DFT results

Formula; Symmetry; System; Method; Result; experiment
Ca4Ti4O11; P1; -; r2SCAN+U; "d ln M/d ln V 0.35; bulk modulus −V(∂P/∂V) 154 GPa"; -
calcium gold germanide Ca2Au7Ge2; C2/m, No. 12; -; r2SCAN meta-GGA; average volume per atom 21 A^3/atom; -
TlGeSbO6; P-31c, No. 163; -; r2SCAN meta-GGA; "energy above hull (E_hull) 0.0 meV per atom; cohesive energy 4.28 eV atom⁻¹; crystallographic density Dx 7.67 g/cm^3; ΔEf with SOC -1.419 eV atom⁻¹"; -
ScIr2Ga intermetallic; Fm-3m, No. 225; -; PET-OMat-S (machine-learned potential); average volume per atom 15 A^3/atom; -
Nb14WIn intermetallic; P4/mmm, No. 123; -; r2SCAN meta-GGA; "interband ε2 at 3 eV 18; interband ε2 at 5 eV 17"; -
magnesium arsenide MgAs2; Cmce, No. 64; -; LAK; electron band mass 0.11 m_0; -
Y3RhPd2 intermetallic; Cmmm, No. 65; -; r2SCAN meta-GGA; calculated bandgap 0.0 eV; -
BaP2O6; C2/c, No. 15; -; SevenNet-0 (machine-learned potential); bulk modulus K 61 GPa; -
1T-VTe2; P-3m1; +4.5% shear strain between [1-100] and [11-20]; HSE06+D3(BJ); calculated bandgap 0.0 eV; -
ErAu; Pm-3m; -; vdW-DF3-opt2; average volume per atom 22 A^3/atom; volume = 21.94 Å³/atom (diffraction)
La2Ru5Ga9 intermetallic; I4/mmm, No. 139; -; r2SCAN meta-GGA; "interband ε2 at 0.5 eV 12; interband ε2 at 0.75 eV 21; interband ε2 at 1 eV 22; interband ε2 at 1.25 eV 26; interband ε2 at 1.5 eV 24; interband ε2 at 2 eV 19"; -
SrGeO3; Pm-3m, No. 221; -; r2SCAN meta-GGA; "highest AO figure of merit for longitudinal acoustic waves 6.47 10⁻¹⁵ s³/kg; highest value of the Brillouin figure n⁷p²/(ρv) 340.8 10⁻⁹ m² s/kg; pressure coefficient of the mean refractive index -7.29 10⁻³ per GPa; largest stress-optical coefficient 4.08 per TPa"; -